First-principles data

AuCu2In in P-3m1; DFT (PBEsol); shear modulus (Hill average) 25.78 GPa; Young's modulus (Hill average) 72.00 GPa; elastic constant C11 127.1 GPa; elastic constant C12 99.76 GPa; elastic constant C13 105.0 GPa; elastic constant C33 198.3 GPa
HfTiN2 in P-6m2; MACE-MPA-0 (machine-learned potential); shear modulus (Hill average) 159.8 GPa; Young's modulus (Hill average) 398.3 GPa; elastic constant C11 503.2 GPa; elastic constant C12 156.6 GPa; elastic constant C13 118.5 GPa; elastic constant C33 559.2 GPa
Zn₂SSe in P-4m2, No. 115, (001) biaxial strain, ε = -1%; DFT (PBEsol); shear modulus (Hill average) 31.22 GPa; Young's modulus (Hill average) 82.25 GPa; elastic constant C11 126.1 GPa; elastic constant C12 36.63 GPa; elastic constant C13 61.39 GPa
antifluorite Mg₂Ge, P = 3 GPa; PET-OMAD-S (machine-learned potential); shear modulus (Hill average) 38.75 GPa; Young's modulus (Hill average) 95.12 GPa; elastic constant C11 109.2 GPa; elastic constant C12 32.58 GPa; elastic constant C44 39.04 GPa; Poisson's ratio (Hill average) 0.227 [lab value: Mg2Ge (Fm-3m) at ambient pressure: shear modulus 46.8 GPa (Voigt average from measured stiffnesses), C11 118 GPa (single crystal, 298 K, adiabatic), C12 23 GPa (single crystal, 298 K, adiabatic), C44 46.5 GPa]
Co2PdNi in Pmmm; PET-OMat-S (machine-learned potential); shear modulus (Hill average) 81.21 GPa; Young's modulus (Hill average) 211.3 GPa; Poisson's ratio (Hill average) 0.301; longitudinal speed of sound in a polycrystal 5.420 km/s; transverse speed of sound in a polycrystal 2.893 km/s; elastic Debye temperature 419.0 K
BAsO₄ in I-4, No. 82, with the lattice vectors of BPO₄; PET-OMAD-S (machine-learned potential); shear modulus (Hill average) 44.47 GPa; Young's modulus (Hill average) 110.8 GPa; elastic constant C11 135.3 GPa; elastic constant C12 7.07 GPa; elastic constant C13 65.93 GPa; elastic constant C33 120.8 GPa
Sc₂AlN₃ in I4/mmm, No. 139, +3% [001] uniaxial strain; DFT (PBEsol); shear modulus (Hill average) 159.9 GPa; Young's modulus (Hill average) 378.9 GPa; elastic constant C11 468.4 GPa; elastic constant C12 72.08 GPa; elastic constant C13 113.5 GPa
layered LiRhO₂ in R-3m, No. 166; DFT (PBEsol); shear modulus (Hill average) 51.55 GPa; Young's modulus (Hill average) 136.8 GPa; elastic constant C11 261.3 GPa; elastic constant C12 122.6 GPa; elastic constant C13 76.71 GPa; elastic constant C33 163.7 GPa
TiW₂Al in P4/mmm, No. 123; PET-OMAD-S (machine-learned potential); shear modulus (Hill average) 58.51 GPa; Young's modulus (Hill average) 158.5 GPa; elastic constant C11 219.1 GPa; elastic constant C12 187.2 GPa; elastic constant C13 120.3 GPa; elastic constant C33 348.7 GPa
Fe₂NiB₃ in Cmcm, No. 63; PET-OMat-S (machine-learned potential); shear modulus (Hill average) 140.3 GPa; Young's modulus (Hill average) 356.0 GPa; Poisson's ratio (Hill average) 0.269
antifluorite Li₂Se; DFT-LDA; shear modulus (Hill average) 28.46 GPa; Young's modulus (Hill average) 68.56 GPa; elastic constant C11 73.09 GPa; elastic constant C12 21.45 GPa; elastic constant C44 30.37 GPa
HfZrN₂ in P-6m2, No. 187; PET-OMAD-S (machine-learned potential); shear modulus (Hill average) 149.3 GPa; Young's modulus (Hill average) 369.9 GPa; elastic constant C11 444.9 GPa; elastic constant C12 148.9 GPa; elastic constant C13 119.5 GPa; elastic constant C33 458.2 GPa
zinc-blende SiC, +3% [111] uniaxial strain; DFT (PBEsol); shear modulus (Hill average) 181.8 GPa; Young's modulus (Hill average) 418.9 GPa; energy relative to the unstrained cell 14.66 meV/atom; uniaxial stress, positive in tension 15.13 GPa; Poisson's ratio (Hill average) 0.152 [lab value: SiC (3C, F-43m): Poisson's ratio 0.17 (298 K, isotropic aggregate average from single-crystal elastic constants); unstrained SiC (zinc blende (3C, beta), F-43m): shear modulus 192 GPa (quoted earlier experiment); unstrained SiC (β (3C), F-43m): Young's modulus 480 GPa (single crystal, whiskers, along whisker axis)]
GaBPSb in P3m1, No. 156; PET-MAD-S 1.6 (machine-learned potential); shear modulus (Hill average) 60.38 GPa; Young's modulus (Hill average) 147.5 GPa; elastic constant C11 181.5 GPa; elastic constant C12 52.06 GPa; elastic constant C13 25.75 GPa; elastic constant C33 225.8 GPa
TiW₂CN₂ in P-6m2, No. 187; SevenNet-0 (machine-learned potential); shear modulus (Hill average) 79.85 GPa; Young's modulus (Hill average) 223.2 GPa; elastic constant C11 444.7 GPa; elastic constant C12 301.7 GPa; elastic constant C13 280.4 GPa; elastic constant C33 713.5 GPa
Pb₂SnSe₂Te in I4/mmm, No. 139; PET-MAD-S 1.6 (machine-learned potential); shear modulus (Hill average) 13.36 GPa; Young's modulus (Hill average) 36.37 GPa; elastic constant C11 71.64 GPa; elastic constant C12 46.47 GPa; elastic constant C13 12.28 GPa; elastic constant C33 107.7 GPa
CoAg₂Cu in P4mm, No. 99; EAM (force field); shear modulus (Hill average) 40.56 GPa; Young's modulus (Hill average) 109.7 GPa; elastic constant C11 182.2 GPa; elastic constant C12 76.56 GPa; elastic constant C13 113.1 GPa; elastic constant C33 146.9 GPa
Sr₂TeSe in P4/mmm, No. 123; PET-OMAD-S (machine-learned potential); shear modulus (Hill average) 22.92 GPa; Young's modulus (Hill average) 56.67 GPa; highest zone-centre vibration of the computed cell 153.8 cm⁻¹; energy of mixing from SrSe and SrTe in the Fm-3m structure 37.93 meV/atom; Poisson's ratio (Hill average) 0.236; longitudinal speed of sound in a polycrystal 3.722 km/s
CsBr in Pm-3m, No. 221, with the lattice vectors of CsCl; AM05; shear modulus (Hill average) 14.43 GPa; Young's modulus (Hill average) 36.54 GPa; elastic constant C11 43.57 GPa; elastic constant C12 17.18 GPa; elastic constant C44 15.32 GPa [lab value: CsBr (Pm-3m): C11 34.4 GPa (at 4.2 K, on a single crystal), C12 10.3 GPa (at 4.2 K, on a single crystal); unstrained CsBr (CsCl structure, Pm-3m): shear modulus 8.84 GPa (293 K, Hill average of single-crystal constants, ultrasonic pulse); unstrained CsBr (cubic, Pm-3m): Young's modulus 23 GPa (polycrystal, 293 K)]
MgCdS₂ in P3m1, No. 156; DFT (PBEsol); shear modulus (Hill average) 17.26 GPa; Young's modulus (Hill average) 47.24 GPa; elastic constant C11 84.76 GPa; elastic constant C12 51.36 GPa; elastic constant C13 44.56 GPa
Na₄Br₃F in Pm-3m, No. 221; DFT (PBEsol); shear modulus (Hill average) 13.57 GPa; Young's modulus (Hill average) 34.18 GPa; highest zone-centre vibration of the computed cell 197.4 cm⁻¹; Poisson's ratio (Hill average) 0.260; longitudinal speed of sound in a polycrystal 3.677 km/s; transverse speed of sound in a polycrystal 2.096 km/s
CuAl5 in P2/m; MACE-MPA-0 (machine-learned potential); shear modulus (Hill average) 22.77 GPa; Young's modulus (Hill average) 62.72 GPa; Poisson's ratio (Hill average) 0.377; longitudinal speed of sound in a polycrystal 5.720 km/s; transverse speed of sound in a polycrystal 2.538 km/s; elastic Debye temperature 341.7 K
InGaAlN₃ in P3m1, No. 156; PET-MAD-S 1.6+D3(BJ) (machine-learned potential); shear modulus (Hill average) 87.73 GPa; Young's modulus (Hill average) 226.3 GPa; elastic constant C11 319.7 GPa; elastic constant C12 111.9 GPa; elastic constant C13 91.61 GPa; elastic constant C33 390.0 GPa
NaInSe₂ in R-3m, No. 166, P = 2 GPa; DFT (PBEsol); shear modulus (Hill average) 28.93 GPa; Young's modulus (Hill average) 73.05 GPa; elastic constant C11 101.8 GPa; elastic constant C12 35.99 GPa; elastic constant C13 30.94 GPa